Simulation summary

tetragonal SrMoO4 was studied in r2SCAN meta-GGA, where its Fröhlich effective mass for holes equals 3.3 m0 and its Fröhlich-model mass m* of conduction electrons equals 2.7 m0. Na2CrZrSe4 (#10) was studied in r2SCAN meta-GGA, where its formation enthalpy equals -1.31 eV/atom. Within r2SCAN meta-GGA, a-Si0.69Al0.31O1.208N0.425 (remark: a learned potential made the glass) is found to have a calculated bandgap energy with band tails included of 3.819 eV. Within DFT (PBEsol), B4NP2As (#6) is found to have a lowest zone-centre optic mode frequency (negative when imaginary) of 153.8 1/cm. Within r2SCAN+rVV10, Ac3SiSe2 (#71) is found to have a mean atoms-in-molecules (AIM) charge on Ac of 1.73 e, a mean atoms-in-molecules (AIM) charge on Si of -2.15 e and a mean atoms-in-molecules (AIM) charge on Se of -1.52 e. N on the Se site in Sb4(P2Se6)3 (#14) (4e (0.13, 0.15, 0.06)) was studied in r2SCAN+rVV10 with HSE06 band edges (remark: further charges may be stable), where its emission bandwidth at 300 K for electron capture by a center of charge 0 equals 0.38 eV. Hf3Zn11 (Immm) was studied in r2SCAN meta-GGA, where its reflectance at 450 nm equals 44 %, its reflectance at 550 nm equals 52 %, its reflectance at 633 nm equals 52 % and its reflectance at 650 nm equals 52 %. CsCaI2Cl (#123) was studied in r2SCAN+rVV10, where its mean atoms-in-molecules (AIM) charge on Cs equals 0.86 e, its mean atoms-in-molecules (AIM) charge on Ca equals 1.55 e, its mean atoms-in-molecules (AIM) charge on I equals -0.78 e and its mean atoms-in-molecules (AIM) charge on Cl equals -0.84 e. Cd on the Zn site in SrCa2Zn2 (#127) (site fraction 1/12) was studied in BEEF-vdW, where its electronic density of states near the Fermi level (within about 0.4 eV) equals 0.826 states/eV per atom. Within r2SCAN+U, CuPdO3 (#65) is found to have an E above hull of 0.0 meV atom⁻¹ and a D_calc of 6.83 g/cm^3. AuMoN (#147) was studied in r2SCAN meta-GGA, where its D_calc equals 13.15 g/cm^3, its E_hull (compound itself excluded from the hull) equals 30 meV atom⁻¹ and its electronic density of states at the Fermi level N(EF) equals 0.27 per eV per atom. K2ThF7 (#15) was studied in r2SCAN meta-GGA, where its E above hull equals 28 meV atom⁻¹, its cohesion energy equals 4.86 eV/atom, its D_calc equals 4.76 g/cm^3 and its formation energy with SOC equals -3.482 eV/atom. Within r2SCAN meta-GGA, Y4As2PS (P2/m) (remark: metallic, and in good metals electrons carry most of the heat) is found to have a bulk modulus divided by modulus of rigidity of 1.43, a longitudinal wave velocity of 5.79 km/s, a shear wave velocity of 3.48 km/s, an average elastic wave velocity vm of 3.85 km/s, a characteristic Debye temperature Θ of 401 K and a theoretical minimum κL of 0.87 W/(m K). Within r2SCAN meta-GGA, LaPtSnSi (P21/m) is found to have a principal component of the electric field gradient at the lanthanum site of 4.12 ×10²¹ V/m², an EFG asymmetry parameter η at the La site of 0.71, a size of the La NMR quadrupolar coupling CQ of 20.5 MHz, a highest nuclear quadrupole resonance frequency of lanthanum of 4.16 MHz, a principal component of the electric field gradient at the tin site of -9.53 ×10²¹ V/m² and an EFG asymmetry parameter η at the Sn site of 0.52. Within MS-B86bl, RhSn2 (#140) (ε_biax = +2% in the (110) plane) is found to have an average volume per atom of 20.0 A^3/atom. When unstrained RhSn2 (I4/mcm) is measured, the volume is 19.25 Å³/atom (diffraction). Within r2SCAN meta-GGA, SrZn2Al3 (#191) is found to have a principal component of the electric field gradient at the strontium site of 1.57 ×10²¹ V/m², an EFG asymmetry parameter η at the Sr site of 0.00, a size of the Sr NMR quadrupolar coupling CQ of 11.6 MHz, a highest nuclear quadrupole resonance frequency of strontium of 1.93 MHz, a principal component of the electric field gradient at the zinc site of -4.37 ×10²¹ V/m² and an EFG asymmetry parameter η at the Zn site of 0.00. Within r2SCAN meta-GGA, PrRu2P2 (I4/mmm) is found to have a vibrational Helmholtz energy A_vib at 50 K of 40 meV atom⁻¹, a vibrational Helmholtz energy A_vib at 100 K of 37 meV atom⁻¹, a vibrational Helmholtz energy A_vib at 200 K of 21 meV atom⁻¹, a vibrational Helmholtz energy A_vib at 298 K of -5 meV atom⁻¹, a vibrational Helmholtz energy A_vib at 600 K of -126 meV atom⁻¹ and a vibrational Helmholtz energy A_vib at 1000 K of -344 meV atom⁻¹. orthorhombic LuFeO3 (#62) was studied in r2SCAN meta-GGA, where its B0 equals 198 GPa. the interface of InAlP (In content 6.25%) with GaAsP (P content 87.5%), (001) orientation, at the in-plane lattice constant of In0.0625Al0.9375P was studied in HSE06 + spin-orbit coupling, where its band offset CBM(GaAs0.125P0.875) − CBM(In0.0625Al0.9375P) equals 0.495 eV, its band offset VBM(In0.0625Al0.9375P) − VBM(GaAs0.125P0.875) equals -0.642 eV, its calculated bandgap of In0.0625Al0.9375P equals 2.228 eV and its calculated bandgap of GaAs0.125P0.875 equals 2.081 eV. Within r2SCAN+U, La2TiVO6 (P21/c) is found to have an rms vibrational amplitude of lanthanum along a single axis at T = 298 K of 0.074 Å, an rms vibrational amplitude of titanium along a single axis at T = 298 K of 0.061 Å, an rms vibrational amplitude of vanadium along a single axis at T = 298 K of 0.058 Å and an rms vibrational amplitude of oxygen along a single axis at T = 298 K of 0.083 Å. ordered Mg0.25Cd0.75S (#156) (+3% [0001] uniaxial strain, lateral dimensions fixed) was studied in DFT-LDA, where its E(ε) − E(0) equals 6.009 meV atom⁻¹ and its σ (uniaxial, tension positive) equals 2.938 GPa. Within r2SCAN meta-GGA, MnNi4 (#71) is found to have a L* (CIELAB colour) of 82, an a* (CIELAB colour) of 3, a b* value of -1 and a chroma C* of 3. Mg4Cu4InSn3 (#215) was studied in r2SCAN meta-GGA, where its modulus of rigidity equals 39 GPa and its Young's modulus (Y) equals 98 GPa. Within r2SCAN+rVV10, P6/mmm LaZn5(10-10) on P-6m2 WN(10-10) is found to have a work of separation (WoS) of 2.25 J/m2, a minimum atom–atom distance between film and substrate of 2.10 Å and a contact potential difference Φ(LaZn5) − Φ(WN) of -1.91 eV. Li on the Mg site in SrMgF4 (#36) was studied in r2SCAN with HSE06 band edges (remark: further charges may be stable), where its emission bandwidth at 300 K for electron capture by a center of charge 0 equals 1.08 eV. Within r2SCAN with HSE06 band edges, Sb on the Ge site in Y3CuGeS7 (#173) is found to have a (+/0) thermodynamic transition level above the valence band edge of 1.58 eV, a donor ionization energy (+/0) of 1.27 eV, an acceptor ionization energy (0/-) of 1.76 eV and a (0/-) thermodynamic transition level below the conduction band edge of 1.10 eV. A (011) slab of Mg7SiN6 (#72) was studied in r2SCAN meta-GGA, where its surface energy γ equals 1.64 J/m2. Within r2SCAN meta-GGA, CaCo5As3 (#63) is found to have a modulus of rigidity of 67 GPa and a Young's modulus (Y) of 171 GPa. Ca2Pt2Zn15 (#166) was studied in r2SCAN meta-GGA, where its shortest Zn–Zn distance equals 2.54 Å, its shortest Pt–Zn bond length equals 2.68 Å and its shortest Ca–Pt bond length equals 2.96 Å. Within r2SCAN meta-GGA, Sr2RhPd3Sb4 (P-4m2) is found to have a reflectance at 450 nm of 31 %, a reflectance at 550 nm of 47 %, a reflectance at 633 nm of 56 % and a reflectance at 650 nm of 57 %. Within r2SCAN meta-GGA, Ba2CuF6 (#64) is found to have a principal component of the electric field gradient at the barium site of 4.58 ×10²¹ V/m², an EFG asymmetry parameter η at the Ba site of 0.45, a size of the Ba NMR quadrupolar coupling CQ of 26.1 MHz, a highest nuclear quadrupole resonance frequency of barium of 13.5 MHz, a principal component of the electric field gradient at the copper site of -16.7 ×10²¹ V/m² and an EFG asymmetry parameter η at the Cu site of 0.12. Within r2SCAN meta-GGA, ScPdSn (F-43m) is found to have a D_calc of 6.938 g/cm^3, a mean nearest-neighbor separation of 2.759 Å, a unit-cell parameter a of 6.371 Å and a ⟨d⟩ from the Pd site to its 8 NNs of 2.759 Å.